Calculated properties

Crystal	Symmetry	System	Functional	Result	experimental value
CaLaMn2O6	Pmn21	-	r²SCAN+U	log moment slope with log volume 0.46; hydrostatic bulk modulus 180 GPa	La0.5Ca0.5MnO3 (alloy, orthorhombic perovskite, Pnma): bulk modulus 172 GPa (300 K, synchrotron powder XRD in diamond anvil cell)
Y2PtAl3	R-3m	-	DFT-r2SCAN	plasma frequency 4.10 eV; rms Fermi velocity 4.88 ×10⁵ m/s; resistivity times mean free path 15.5 ×10⁻¹⁶ Ω m²; lowest plasma frequency 3.92 eV; highest plasma frequency 4.42 eV; resistivity times mean free path along best axis 13.1 ×10⁻¹⁶ Ω m²	-
Sc2Ir4GaSi3	P-4m2	-	DFT-r2SCAN	states at the Fermi level per eV per atom of its element (Sc 3d) 0.97; states at the Fermi level per eV per atom of its element (Ir 5d) 0.42; states at the Fermi level per eV per atom of its element (Ga 4s) 0.031; states at the Fermi level per eV per atom of its element (Ga 4p) 0.47; states at the Fermi level per eV per atom of its element (Si 3p) 0.36	-
VGeO4	I-4	neutral vanadium-site vacancy, supercell of 30 atoms	DFT-r2SCAN	mean outward shift of the defect site's first shell of neighbours 0.394 Å; largest shift of a host atom 0.850 Å	-